First-principles data

According to r2SCAN+rVV10, monoclinic BiSb₅ (bismuth antimonide) [Cc, #9] has a main component Vzz of the EFG tensor at Bi of -6.42 ×10²¹ V/m², an EFG asymmetry parameter η at the Bi site of 0.58, a Bi quadrupolar coupling constant CQ (absolute value) of 65.5 MHz and a max. NQR freq. (Bi) of 10.6 MHz. At the r2SCAN level, hexagonal MoAs (molybdenum monoarsenide) [P6̄m2, #187] shows a crystal density of 8.79 g/cm^3, an energy relative to competing phases of 38 meV per atom, a cohesive energy per atom of 4.52 eV per atom and a density of states at the Fermi energy of 0.42 per eV per atom. At the r2SCAN level, PtCu4Au2 [I4/mmm] shows a DOS at the Fermi level (SOC included) of 0.33 per eV per atom. According to r2SCAN, quaternary Heusler VFeCoSi has a magnetization M of 0.49 μB per atom. In experiments on VFeCoSi (alloy, Fm-3m), the saturation moment per atom is 0.525 μB (film, 10 K, saturation magnetisation). At the r2SCAN+SOC level, free holes in tetragonal AgZn₂BO₄ [I4̄2m, #121] (remark: The undoped crystal's own electrons and holes change the coefficient by 10 μV/K or more up to 10¹⁹ per cm³ at 900 K, and the second set's often at heavier doping and lower temperature too. Those values hang on the gap, and on giving electrons and holes the same relaxation time. r2SCAN usually makes a gap too narrow. HSE06 gives these bands a gap of 2.09 eV) shows a maximum power factor divided by relaxation time at 300 K of 28 ×10¹⁰ W/(m K² s), a maximum power factor divided by relaxation time at 600 K of 56 ×10¹⁰ W/(m K² s) and a maximum power factor divided by relaxation time at 900 K of 72 ×10¹⁰ W/(m K² s). According to r2SCAN, tetragonal TaSb₂ (tantalum diantimonide) [I4/mmm, #139] has a V/N of 21.4 Å³/atom. According to r2SCAN+rVV10, rhombohedral CsPaTe₂ (cesium protactinium telluride) [R3̄m, #166] has a V/N of 39.1 Å³/atom. According to rigid-ion Morse (force field), monoclinic Ba₃Sr₃ZrO₈ (barium strontium zirconium oxide) [C2/m, #12] has a polycrystalline transverse sound velocity of 2.594 km s⁻¹ and a θD from the mean sound velocity of 319.6 K. At the r2SCAN level, hexagonal intermetallic Ag₇Zn₂ [P6̄2m, #189] shows a bulk modulus of 103 GPa. According to PBEsol, triclinic MgGa₂O₃Se [P1, #1] has an electron band mass of 0.24 mₑ. According to r2SCAN, Ba3PbO4 [C2/m] has a bulk modulus of 58 GPa. According to r2SCAN, tetragonal intermetallic PtAg₃ [P4/mmm, #123] has a DOS at the Fermi level (SOC included) of 0.37 per eV per atom. According to r2SCAN with hybrid band edges, the ML MoS₂–Ti₀.₈Y₀.₂O₁.₉ interface (remark: a learned potential made the glass; this method failed its lab check) has a valence band offset (barrier for holes) of 1.788 eV. According to r2SCAN, Y3As2S [Immm] has a centroid of the occupied S 3p PDOS (EF = 0) of -5.09 eV. At the r2SCAN level, tetragonal intermetallic La₂Pd₄GaSn₃ [P4̄m2, #115] shows a DOS at the Fermi level (SOC included) of 0.57 per eV per atom. At the r2SCAN+rVV10 shifted to the HSE06 gap level, hexagonal Rb₃Rh₂Br₉ (rubidium rhodium bromide) [P6₃/mmc, #194] shows a calculated excess of the optical onset over the energy gap of 0.11 eV, a direct optical absorption onset E_onset at 10 μm⁻¹ of 3.59 eV, a direct absorption coefficient at 589 nm of 0.00 per μm and a theoretical maximum power conversion efficiency of a 0.5 μm thick solar cell from direct absorption of 9.3 %.